[r2SCAN+rVV10] K2C6Te [P-3m1]: net magnetic moment = 0.00 μB per atom
[r2SCANh] Dion–Jacobson layered perovskite CsLaNb2O7: net magnetic moment = 0.00 μB per atom
[DFT (r2SCAN)] barium magnesium titanium nitride BaMg3TiN4 [I4_1/a]: net magnetic moment = 0.00 μB per atom
[DFT-PBE] strontium bismuth oxide SrBi2O6 [P-31m]: net magnetic moment = 0.00 μB per atom
[DFT (r2SCAN)] intermetallic CoRh2Zn [Fm-3m]: net magnetic moment = 0.96 μB per atom
[DFT (r2SCAN)] calcium rhodium oxide CaRh2O4 [Pnma]: net magnetic moment = 0.00 μB per atom
[r2SCAN+rVV10] K4BaP2 [R3m]: net magnetic moment = 0.00 μB per atom
[DFT (r2SCAN)] rubidium sodium vanadium oxide Rb2NaVO4 [Cmc2_1]: net magnetic moment = 0.00 μB per atom
[r2SCANh] cesium lutetium oxide CsLuO2 [P4/nmm]: net magnetic moment = 0.00 μB per atom
[r2SCAN+U] Al2V3Mo7O18 [P1]: net magnetic moment = 0.10 μB per atom
[DFT (r2SCAN)] palladium platinum boride PdPtB [Fdd2]: net magnetic moment = 0.00 μB per atom
[DFT (r2SCAN)] L12 VPt3: net magnetic moment = 0.34 μB per atom [measured: saturation moment per atom 0.025 μB (4.2 K, high-field magnetization to 150 kOe)]